First-principles data

formula; space group; system; theory; remark; result; observed
thortveitite-type Sc2Ge2O7; C2/m; Ti substituting for Sc, 1 in 6; r²SCAN+D3(BJ)-ATM; doubtful: the cell's symmetry or starting geometry may have kept it from a lower structure; "theoretical largest Eg near the Fermi energy 4.239 eV; theoretical E_LUMO − E_HOMO 0.445 eV"; -
monoclinic AgHS; No. 12; neutral V_H, 24-atom cell; HSE06; -; "theoretical largest Eg near the Fermi energy 1.594 eV; theoretical E_LUMO − E_HOMO 0.000 eV"; -
cubic LiHfPtAl; No. 216; neutral V_Pt, 32-atom cell; evGW0@r²SCAN; -; "theoretical largest Eg near the Fermi energy 0.958 eV; theoretical E_LUMO − E_HOMO 0.958 eV"; -
cubic Cs₂NaAlF₆; No. 225; H_F, 1 in 24; HSE06; -; "theoretical largest Eg near the Fermi energy 6.865 eV; theoretical E_LUMO − E_HOMO 6.865 eV"; -
delafossite silver aluminate; No. 166; -; HSE06; -; "theoretical largest Eg near the Fermi energy 2.835 eV; theoretical E_LUMO − E_HOMO 2.835 eV"; optical gap = 3.6 eV (powder, diffuse reflectance)
triclinic Cd₁₀SSe₅Te₄; No. 1; -; HSE06; -; "theoretical largest Eg near the Fermi energy 0.962 eV; theoretical E_LUMO − E_HOMO 0.962 eV"; -
Sc2PbZrO6; R3; neutral O vacancy (site 2 of 2), 30-atom cell; HSE06; -; "theoretical largest Eg near the Fermi energy 2.103 eV; theoretical E_LUMO − E_HOMO 1.446 eV"; -
orthorhombic perovskite lanthanum yttrium oxide; -; -; HSE06; -; "theoretical largest Eg near the Fermi energy 6.343 eV; theoretical E_LUMO − E_HOMO 6.343 eV"; -
ZnSe (zinc selenide); -; Ge_Zn, 1 in 16; DD-RSH-CAM; -; "theoretical largest Eg near the Fermi energy 1.927 eV; theoretical E_LUMO − E_HOMO 1.927 eV"; undoped ZnSe (F-43m): band gap = 2.67 eV (300 K, direct)
Sc2GaAlN4; I-4; -; r²SCAN+D3(BJ)-ATM+SOC; -; "theoretical largest Eg near the Fermi energy 3.194 eV; theoretical E_LUMO − E_HOMO 3.194 eV"; -
monoclinic zinc tungstate; -; -; HSEsol; -; "theoretical largest Eg near the Fermi energy 4.465 eV; theoretical E_LUMO − E_HOMO 4.465 eV"; -
V4HfTiO10; Amm2; neutral O vacancy (next to 1 Hf and 2 V), 48-atom cell; HSE06; -; "theoretical largest Eg near the Fermi energy 1.271 eV; theoretical E_LUMO − E_HOMO 1.271 eV; maximum local spin moment 1.647 μB"; -
CrZnSF5; P1; neutral Cr-on-Zn antisite (3-fold site), 32-atom cell; HSE06; -; "theoretical largest Eg near the Fermi energy 2.107 eV; theoretical E_LUMO − E_HOMO 2.107 eV; total spin magnetic moment of the cell 14 μB; maximum local spin moment 2.705 μB"; -
monoclinic Ag₂HgSiSe₂Te₂; No. 5; -; TASK; -; "theoretical largest Eg near the Fermi energy 0.820 eV; theoretical E_LUMO − E_HOMO 0.820 eV"; -
Ag2ZnSiO4; Pc; Nb substituting for Si, 1 in 4; HSE06; -; "theoretical largest Eg near the Fermi energy 1.996 eV; theoretical E_LUMO − E_HOMO 0.000 eV"; -
tetragonal Ag₂CuAsS₄; No. 82; Pb_Ag (site 1 of 2), 1 in 8; HSE06; doubtful; theoretical largest Eg near the Fermi energy 1.038 eV; -
alpha-strontium metasilicate; -; -; HSE06; -; "theoretical largest Eg near the Fermi energy 6.420 eV; theoretical E_LUMO − E_HOMO 6.420 eV"; -
Cs2AcLaS4; P2/m; -; RS-DDH; -; "theoretical largest Eg near the Fermi energy 3.980 eV; theoretical E_LUMO − E_HOMO 3.980 eV"; -
Ba3Tb2O5Cl2; I4/mmm; Lu substituting for Tb, 1 in 4; HISS; doubtful: the cells may be in different spin or electronic states, so their differences needn't come from the stated change; "theoretical largest Eg near the Fermi energy 4.352 eV; theoretical E_LUMO − E_HOMO 4.352 eV"; -
tetragonal Na₄NpO₅; No. 87; -; DD-RSH-CAM; doubtful; theoretical largest Eg near the Fermi energy 6.156 eV; -
MgGeAs2; I-42d; Pt substituting for Ge, 1 in 8; SCAN+rVV10; doubtful; theoretical largest Eg near the Fermi energy 0.366 eV; -
rock-salt lead selenide; No. 225; Ti_Pb, 1 in 16; WC; doubtful: the moment doesn't fit the electron count, so bands are partly filled on this k-mesh; "theoretical largest Eg near the Fermi energy 0.545 eV; theoretical E_LUMO − E_HOMO 0.000 eV"; undoped PbSe (Fm-3m): band gap = 0.27 eV (powder, diffuse reflectance)
rutile nickel fluoride; No. 136; -; r²SCAN+rVV10; -; "theoretical largest Eg near the Fermi energy 3.037 eV; theoretical E_LUMO − E_HOMO 3.037 eV"; band gap = 9.0 eV
hexagonal KS (dipotassium disulfide); No. 189; P_S (site 1 of 2), 1 in 18; PBEsol; -; "theoretical largest Eg near the Fermi energy 0.788 eV; theoretical E_LUMO − E_HOMO 0.000 eV"; -